{"formula": "GdH2ClO2 (P21/m, 12 atoms per cell, 293 K, diffraction)", "source": "experimental", "cell volume [Å³]": 146}
{"formula": "KFe2Se3 (Cmcm, Z = 4, powder)", "source": "experimental", "cell volume [Å³]": 608}
{"formula": "BaP2H4O4 (Ccce, Z = 4, 296 K, diffraction)", "source": "experimental", "cell volume [Å³]": 600}
{"formula": "NdFe12B6 (rhombohedral, R-3m, hexagonal axes, 57 atoms per cell)", "source": "experimental", "cell volume [Å³]": 603}
{"formula": "Li2Ca (P63/mmc, 12 atoms per cell, diffraction)", "source": "experimental", "cell volume [Å³]": 348}
{"formula": "MnSi (cubic B20, P213, 8 atoms per cell, X-ray diffraction)", "source": "experimental", "cell volume [Å³]": 95}
{"formula": "Zr5Ge3 (hexagonal Mn5Si3-type, P63/mcm, 16 atoms per cell, powder, XRD Rietveld refinement)", "source": "experimental", "cell volume [Å³]": 315}
{"formula": "Ho2O2S (La2O3 type, P-3m1, 5 atoms per cell)", "source": "experimental", "cell volume [Å³]": 82}
{"formula": "TmNiSn (Pnma, Z = 4, X-ray powder diffraction)", "source": "experimental", "cell volume [Å³]": 236}
{"formula": "Rb2TaCl6 (cubic K2PtCl6-type, Fm-3m, 36 atoms per cell, 300 K, powder XRD)", "source": "experimental", "cell volume [Å³]": 1020}
{"formula": "Ga3PO7 (R3m, hexagonal axes, Z = 3, 293 K, diffraction)", "source": "experimental", "cell volume [Å³]": 362}
{"formula": "CoS2 (cP12, Pa-3, 12 atoms per cell)", "source": "experimental", "cell volume [Å³]": 169}